[LDA] Y2Se3 (space group P21/m) (remark: doubtful: it includes the strain energy of another functional's geometry): E_f = -1.87 eV/atom
[PBEsol] tetragonal LaOsGe3 (space group I4mm, tetragonal): E_f = -0.56 eV/atom
[r²SCAN] PbGaF5 (space group C2/c): E_f = -2.75 eV/atom
[r²SCAN] MgRh4Ir3 (space group C2/m): E_f = -0.14 eV/atom
[r²SCAN] Sc2CuGe2 (space group C2/m): E_f = -0.73 eV/atom
[r²SCAN] tetragonal Sr2CoScAsO3 (space group P4/nmm, tetragonal): E_f = -2.55 eV/atom
[PET-OMAD-S (machine-learned potential)] monoclinic ordered WTiSi1.5Ge0.5 (space group Pm, monoclinic): E_f = -0.31 eV/atom
[PET-OMat-S+D3(BJ) (machine-learned potential)] rhombohedral Sr4Te3 (space group R-3m, rhombohedral): E_f = -1.44 eV/atom
[vdW-DF2] rhombohedral zinc silicon nitride (ZnSiN2) (space group R3m, rhombohedral) (remark: doubtful: it includes the strain energy of another functional's geometry): E_f = -0.59 eV/atom
[GAM] Cu4TiTe4 (space group I-42m): E_f = -0.10 eV/atom
[revPBE] hexagonal lanthanum oxysulfide: E_f = -3.04 eV/atom [experiment: formation enthalpy -1724 kJ/mol (powder, average of compiled experimental values)]
[r²SCAN] rhombohedral BaCaAg17 (space group R3m, rhombohedral): E_f = -0.09 eV/atom
[r²SCAN] tetragonal Co4Ni (space group I4/m, tetragonal): E_f = 0.01 eV/atom
[HSE06] Na3AsS4 (space group I-43m): E_f = -0.86 eV/atom
[r²SCAN] MoRu4Al3 (space group P4/mmm): E_f = -0.64 eV/atom
[HSE06] rhombohedral Sc2Ge3S3Te3 (space group R3m, rhombohedral) (remark: doubtful: it includes the strain energy of another functional's geometry): E_f = -0.74 eV/atom
[revPBE+D3] orthorhombic VIr: E_f = -0.53 eV/atom
[r²SCAN] tetragonal La6YMg (space group P4/mmm, tetragonal): E_f = -0.01 eV/atom
[PBEsol] tetragonal PtZn2Ga (space group P4/mmm, tetragonal): E_f = -0.33 eV/atom
[r2SCAN+rVV10] rhombohedral Ca2RhAl (space group R3m, rhombohedral): E_f = -0.46 eV/atom
[r²SCAN] LiCa2ReN4 (space group P21/m): E_f = -1.04 eV/atom
[r²SCAN] monoclinic MoCo3Ni3 (space group P2_1/m, monoclinic): E_f = 0.03 eV/atom
[r2SCAN+rVV10] monoclinic Ti2MoTe2S4 (space group P2_1/m, monoclinic): E_f = -1.10 eV/atom
[r2SCAN+rVV10] Rb2NaEuCl6 (space group Fm-3m): E_f = -2.31 eV/atom
[r²SCAN] tetragonal YSc4Mg5 (space group P4/mmm, tetragonal): E_f = -0.05 eV/atom
[LDA] cubic ordered Hf0.25Zr0.75N (space group Pm-3m, cubic) (remark: doubtful: it includes the strain energy of another functional's geometry): E_f = -2.18 eV/atom
[r²SCAN] ZnAu2O4 (space group C2/m): E_f = -0.61 eV/atom
[r2SCAN+rVV10] triclinic C11H18N4O2S2 (space group P-1, triclinic): E_f = -0.09 eV/atom
[r²SCAN] orthorhombic CePS (space group Pnma, orthorhombic): E_f = -1.83 eV/atom
[r2SCAN+rVV10] rhombohedral Rb3K3PbI8 (space group R-3m, rhombohedral): E_f = -1.50 eV/atom
[LAK] TiSi2C3 (space group Pmm2) (remark: doubtful: it includes the strain energy of another functional's geometry): E_f = -0.17 eV/atom
[r2SCAN+rVV10] Sc3MgPtP5 (space group P3m1): E_f = -1.19 eV/atom